- KCN4HO5 in Cc: hybrid DFT (HSE06) calculated band gap 4.51 eV
- MgAs2O6 in P-31m: GW (G0W0 from r²SCAN) calculated band gap 6.20 eV
- orpiment (As2S3), geometry optimized at the r²SCAN+rVV10 level: G0W0 from r²SCAN calculated band gap 2.99 eV [lab value: band gap 2.7 eV (monoclinic alpha (orpiment), optical absorption)]
- IrSn2 in C2/m: TM calculated band gap 0.00 eV [lab value: IrSn2 (Fm-3m): band gap 0 eV (a metal, no gap)]
- SrMoO4 in Cmcm: hybrid DFT (HSE06) calculated band gap 5.40 eV
- LaNbO4 in Cmc21: hybrid DFT (HSE06) calculated band gap 4.52 eV [lab value: LaNbO4 (C2/c): optical gap 4.35 eV (from a fit that allows for excitons, at an unstated temperature, by diffuse reflectance, on a powder)]
- Cu2ZnSnS4 in Pmn21: hybrid DFT (HSE06) calculated band gap 1.28 eV
- CuGaSnS4 in I-4: hybrid DFT (HSE06) calculated band gap 2.09 eV
- Zr4PdZn3 in P4/mmm: DFT (r2SCAN) calculated band gap 0.00 eV
- MgHgO2 in R-3m, at 8 GPa: hybrid DFT (HSE06) calculated band gap 3.01 eV
- PbSr3S4 in P4/mmm, in the BaSr3S4 lattice: hybrid DFT (HSE06) calculated band gap 2.08 eV
- RbIBr in C2/m: SCAN0 calculated band gap 3.92 eV
- AgAu2Al in Cm: DFT (PBEsol) (remark: doubtful: it relaxed to a cell whose proportions differ from the given one's by over 8%) calculated band gap 0.00 eV
- Ta6MoW4Co in Imm2: optB88-vdW calculated band gap 0.00 eV
- NaTl2ScI6 in R3: r²SCAN+rVV10 calculated band gap 2.48 eV
- TiGe2O6 in Pmn21: DD-r²SCANH with spin-orbit coupling calculated band gap 4.01 eV
- KAg2PO4 in I-42m: LAK calculated band gap 1.40 eV
- GaAl2N3 in Cm: hybrid DFT (HSE06) calculated band gap 4.69 eV [lab value: GaAl2N3 (alloy, P63mc): band gap 4.87 eV (film, optical transmittance and reflectance)]
- Cs6VCl8 in Fm-3m: hybrid DFT (HSE06) calculated band gap 3.16 eV
- In2GaAs3 in P-4m2: vdW-DF3-opt2 calculated band gap 0.00 eV
- Ca2Fe3Al9 in C2/c: DFT (r2SCAN) calculated band gap 0.00 eV
- Mg2HgZn2Se5 in R3m, (11-20) surface, 8.3 Å film: DFT (PBEsol) calculated band gap 1.66 eV
- Sc2HfIn3 in P4/mmm, (101) surface, 6.1 Å film: HSE12s calculated band gap 0.00 eV
- wurtzite GaAs in P63mc: hybrid DFT (HSE06) calculated band gap 1.29 eV [lab value: GaAs (zincblende, F-43m): band gap 1.42 eV (300 K, spectroscopic ellipsometry)]
- MoO(PO4) in Pnma: r²SCAN+U calculated band gap 1.79 eV
- K2Th2S5 in Cmce: hybrid DFT (HSE06) calculated band gap 2.00 eV
- SnGe2I6 in R-3: r²SCAN+rVV10 calculated band gap 2.10 eV
- CdSiN2 in I-42d, (110) surface, 16.9 Å film: DFT (PBEsol) calculated band gap 1.54 eV
- Mg2HgZnSe4 in I-42m: GW (G0W0 from r²SCAN) calculated band gap 2.55 eV
- Ga3O3(PO4) in R3m: hybrid DFT (HSE06) calculated band gap 5.51 eV
- C12H28Cl2CuN4O2 in P-1: r²SCAN+rVV10 calculated band gap 1.27 eV
- YZnInTe3 in P21/m: r²SCAN+rVV10 calculated band gap 0.79 eV